DFT results

We ran r2SCAN meta-GGA on Ba3Rh7Si2 (R-3m) and found that its B0 is 97 GPa.
When Y7In3N2 (I4/mmm) is calculated with DFT (PBEsol), the B0 is 79 GPa.
We ran r²SCAN+rVV10 on GeTe (R-3m) and found that its B0 is 28 GPa. Experiment gives GeTe (R3m) a bulk modulus of 36.7 GPa (resonant ultrasound spectroscopy at room temperature).
We ran r2SCAN meta-GGA on Ba2BiPtO6 (Fm-3m) and found that its B0 is 86 GPa.